## antifluorite disodium telluride, uniaxial [001] strain of -1%
PBE results
volume per atom: 32.6 Å3/atom
experiment: unstrained Na2Te (Fm-3m): volume 32.42 Å³/atom (diffraction)

## L12 lanthanum tristannide (Pm3̄m, #221)
PBEsol results
frequency of the lowest Γ-point optical mode (negative values denote imaginary frequencies): 60.05 cm-1

## Ga₃Sc₂Cs₅S₁₀ (C2/c, #15)
HSE06 results
volume per atom: 33.8 Å3/atom

## calcium dicarbide (CaC₂) (I4/mmm, #139)
PBEsol results
volume per atom: 15.4 Å3/atom
experiment: CaC2 (P-1): volume 16.32 Å³/atom (diffraction)

## aluminum trihydride (AlH₃) (R3̄c, #167)
PBEsol results
a-axis lattice constant: 4.344 angstrom
cell length c: 11.77 angstrom
D_calc: 1.554 g/cm³
nearest-neighbor distance averaged over all atoms: 1.725 angstrom
shortest bond length from H to its first coordination sphere: 1.725 angstrom
largest H–ligand distance in the first coordination shell: 1.725 angstrom
experiment: a = 4.449, c = 11.804 Å (powder), density 1.42 g/cm³

## ScMgS₂ (R3̄m, #166)
r2SCAN results
formation energy from the elements: -1.82 eV/atom

## GaSe (P-6m2), sheet, 1 layer
PET-MAD-S 1.6+D3(BJ) (machine-learned potential) results
cleaving energy: 0.30 J/m^2

## AlGaN:Si (Al content 85%, Si concentration 10^18 cm⁻³, T_growth = 1050 °C, Δμ(N) = −1 eV)
r2SCAN (Freysoldt) results
remark: the most electrons that any dose of the donor gives
base-10 logarithm of the doping limit per cm³: 17.25

## Hf₂CN (P3̄m1, #164)
PBE results
density of states within about 0.4 eV of the Fermi energy: 0.280 states/eV per atom

## Ga₂Y (P6/mmm, #191)
PBEsol results
ab-plane ρ × λ: 13.24 10⁻¹⁶ Ω m²
product of resistivity and electron mean free path along the c direction: 16.73 10⁻¹⁶ Ω m²

## ScBC (P6₃/mmc, #194)
r2SCAN results
D_calc: 4.20 g/cm³
cohesive energy: 6.60 eV/atom
density of states at the Fermi level: 0.12 per eV per atom

## yavapaiite-type BaHfP₂O₈
r2SCAN results
D_calc: 4.69 g/cm³
energy relative to the most stable decomposition products: -15 meV per atom
cohesive energy: 6.26 eV/atom